{"compound": "zinc-blende GaAs", "space_group": "F-43m", "system": "+0.75% shear strain between [110] and [001]", "method": "GW (G0W0@PBE)", "theoretical bandgap [eV]": 1.19, "lab value": "unstrained GaAs (zincblende, F-43m): band gap = 1.42 eV (297 K, earlier measurement quoted from literature)"}
{"compound": "cubic TiSi", "space_group": "Fm-3m", "method": "WC", "theoretical bandgap [eV]": 0.00, "lab value": "TiSi (Pnma): band gap = 0 eV (metallic, no gap)"}
{"compound": "tetragonal CeTh2O4Se2", "space_group": "I4mm", "method": "DFT-HSE06", "theoretical bandgap [eV]": 0.87}
{"compound": "cubic Rb3ScF6", "space_group": "Fm-3m", "method": "PBE0", "theoretical bandgap [eV]": 8.95}
{"compound": "marcasite-type RuAs2", "space_group": "Pnnm", "system": "(100) plane strained biaxially by -1.5%", "method": "GW (G0W0@PBEsol)", "theoretical bandgap [eV]": 0.78, "lab value": "unstrained RuAs2 (Pnnm): optical gap = 0.8 eV (300 K, direct, approximate)"}
{"compound": "trigonal GaBP2", "space_group": "P3m1", "method": "GW (G0W0@PBE)", "theoretical bandgap [eV]": 1.03}
{"compound": "rhombohedral GeSe", "method": "DFT-HSE06", "theoretical bandgap [eV]": 0.67, "lab value": "GeSe (Pnma): band gap = 1.2 eV (optical)"}
{"compound": "B3 BeTe", "method": "DFT-r2SCAN", "theoretical bandgap [eV]": 2.38, "lab value": "band gap = 2.8 eV"}